Experimentally, CuCo2S4 (Fd-3m) has a band gap of 0 eV (a metal, no gap).
Q: What does HSE06 give for spinel CuCo2S4?
A: The calculated band gap is 0.00 eV.

Task: estimate the r2SCAN+rVV10 result for PbBr2 (Pnnm, #58).
Answer: density-of-states mass of the electrons 0.68 mₑ, electron mass in the lightest direction 0.33 mₑ, electron mass in the heaviest direction 0.59 mₑ, electrons' distance to the next band at their edge 0.14 eV, density-of-states mass of the holes 1.69 mₑ and hole mass in the lightest direction 0.89 mₑ

Q: What does PBE0 give for CsTaF6 (R-3, #148)?
A: The volume is 20.3 Å³ per atom.

Q: What does r2SCAN+D4 give for BNH2 (Cmc2_1, #36)?
A: The net moment is 0.00 μB per atom.

Experiment gives NiBr2 (R-3m) a band gap of 3.5 eV (single crystal, 100 K, photoconductivity).
Task: estimate the HSE06 result for NiBr2 (R-3m, #166).
Answer: calculated band gap 3.41 eV

Q: What does PBEsol+DMFT at 600 K, paramagnetic give for CsFeO2 (I-42d) (double counting: following, kelvin: 600)?
A: The paramagnet's gap by DMFT is 3.7 eV, the paramagnet's largest lasting local moment along one axis by DMFT is 4.6 μB and the largest instantaneous local moment along one axis by DMFT is 4.67 μB.

Task: estimate the r2SCAN result for TiTa2S6 (P-31m, #162).
Answer: share of sunlight that a flat surface absorbs 61 %, plasmonic quality −ε1/ε2 at 633 nm 0.00, reflectance at 633 nm 40 %, transmittance of daylight through a film 10 nm thick 52 %, contrast of the reflectance between polarisations at 633 nm 23 points and mean ε2 of the transitions between bands from 800 to 2500 nm 3.7

Measurements on C (diamond, Fd-3m) find a smallest direct gap of 7.4 eV (298 K).
Task: estimate the GW (G₀W₀@PBE) result for BC8 C.
Answer: calculated smallest direct gap 3.694 eV

Q: What does PBEsol give for BaSi2 (P-3m1, #164) (with the lattice vectors of CaSi2)?
A: The mean distance to the nearest neighbour is 2.561 Å and the mean distance from the Ba site to its 6 nearest neighbours is 3.122 Å.

When BaSn(BO3)2 (R-3) is measured, the thermal conductivity is 5.4 W/(m K) (low-temperature cofired ceramic).
Task: estimate the Boltzmann equation in PET-OMat (on a structure that the potential relaxed and DFT didn't) result for BaSn(BO3)2 (R-3) (temperature: 300).
Answer: mean lattice thermal conductivity at 300 K by the Boltzmann equation in a learned potential 3.20 W/(m K), lattice thermal conductivity in its best direction at 300 K by the Boltzmann equation in a learned potential 3.60 W/(m K), lattice thermal conductivity in its worst direction at 300 K by the Boltzmann equation in a learned potential 2.50 W/(m K), ratio of the best direction's lattice thermal conductivity to the worst's at 300 K by the Boltzmann equation in a learned potential 1.42, mean lattice thermal conductivity with one isotope of each element at 300 K by the Boltzmann equation in a learned potential 3.30 W/(m K) and mean width of the phonons, as a share of their frequency, at 300 K by the Boltzmann equation in a learned potential 2.8 %

Task: estimate the r2SCAN result for BaZn2Si2 (I4/mmm, #139).
Answer: energy of formation -0.35 eV per atom

Task: estimate the r2SCAN+rVV10 result for Cu3Mn2O5F (Cm, #8).
Answer: energy of formation -1.40 eV per atom

Q: What does r2SCANh give for KCrSnS4 (Pm, #6)?
A: The band gap by r2SCANh is 2.04 eV and the excess of the least direct gap over the band gap by r2SCANh is 0.35 eV.

Task: estimate the rigid-ion Morse (force field) result for anatase-type SnO2 (I4_1/amd, #141).
Answer: energy relative to the rutile structure 98.98 meV/atom

Task: estimate the r2SCAN+rVV10 result for beta-B2O3 (Cmc21).
Answer: net moment 0.00 μB per atom

Q: What does HSE06 give for CuAuI2 (Ibam, #72)?
A: The calculated band gap is 2.35 eV.